DFT results

monoclinic BaV(PO4)2 (C2/m), evaluated at temperature T = 600 K by r2SCAN+U → lattice thermal conductivity within one 100 nm grain (a) 1.4 W/(m K), lattice thermal conductivity within one 100 nm grain (b) 2.0 W/(m K), lattice thermal conductivity within one 100 nm grain (c) 0.97 W/(m K)
monoclinic Zn4O(AsO4)2 (P21/c), Si incorporated on the As sublattice (Si_As), at (0.0, 0.52, 0.21) on a 4e lattice site by hybrid DFT (HSE06) (remark: further charges may be stable) → transition level above valence band (0/-1) 0.73 eV, transition level below conduction band (0/-1) 3.07 eV
tetragonal AuAlS2(2 1 3) surface (I-42d) by DFT (r2SCAN) (remark: perhaps lowered by a distortion) → surface energy 0.27 J/m²
Ti2CoIrSb2 (Pm) by DFT (r2SCAN) → computed band gap 0.99 eV
monoclinic Ba7Ir2O12(O2) (C2) by DFT (r2SCAN) → formation energy -2.21 eV per atom
beta-GaSe (P63/mmc), +2% biaxial strain in the (10-10) plane by rVV10 (remark: without LO-TO splitting) → highest zone-center phonon 283 cm⁻¹; vs measured: unstrained GaSe (hexagonal layered (beta), P63/mmc): highest zone-centre phonon 306.4 cm⁻¹ (single crystal, Raman scattering)
monoclinic ordered GeTe0.8Se0.2 (C2/m), valence-band holes by r2SCAN + spin-orbit coupling (remark: The undoped crystal's own electrons and holes change the coefficient by 10 μV/K or more up to 10¹⁸ per cm³ at 300 K, up to 10¹⁹ at 600 K and up to 10²⁰ at 900 K, and the second set's often at heavier doping and lower temperature too. Those values hang on the gap, and on giving electrons and holes the same relaxation time. r2SCAN usually makes a gap too narrow. HSE06 gives these bands a gap of 0.28 eV) → Seebeck coefficient at 600 K (doping 1e+18 per cm³) 89 μV/K, Seebeck coefficient at 600 K (doping 1e+19 per cm³) 158 μV/K, Seebeck coefficient at 600 K (doping 1e+20 per cm³) 138 μV/K, Seebeck coefficient at 600 K (doping 1e+21 per cm³) 65 μV/K
proustite Ag3AsS3 by HSE06 + spin-orbit coupling → undoped Seebeck coefficient (a, 900 K) 110 μV/K, undoped Seebeck coefficient (c, 900 K) -376 μV/K
SrCa3S4 (P4/mmm), +1.5% uniaxial strain along [110], other dimensions held by PET-OMat-S (machine-learned potential) → lowest optical phonon at the zone centre (negative if imaginary) 72.84 cm⁻¹
rhombohedral YPdCu2Ga4 (R-3m) by DFT (r2SCAN) → field gradient Vzz (Cu) 0.37 ×10²¹ V/m², field gradient's asymmetry (Cu) 0.00, quadrupole coupling size (Cu) 1.98 MHz, highest NQR line (Cu) 0.988 MHz
monoclinic ZrO2, defect pair of N incorporated on the O sublattice and Y incorporated on the Zr sublattice (N_O–Y_Zr) by DFT (r2SCAN) → lowest energy found relative to the nearest pair (charge -2, 3.88 Å apart) -0.18 eV, lowest energy found relative to the nearest pair (charge -2, 4.05 Å apart) -0.17 eV, lowest energy found relative to the nearest pair (charge -2, 4.27 Å apart) -0.18 eV, lowest energy found relative to the nearest pair (charge -2, 4.4 Å apart) -0.19 eV, lowest energy found relative to the nearest pair (charge -2, 4.47 Å apart) -0.17 eV, lowest energy found relative to the nearest pair (charge -2, 4.52 Å apart) -0.09 eV
trigonal Ga2Al4O9 (P-3c1) by DFT (r2SCAN) → bulk modulus 249 GPa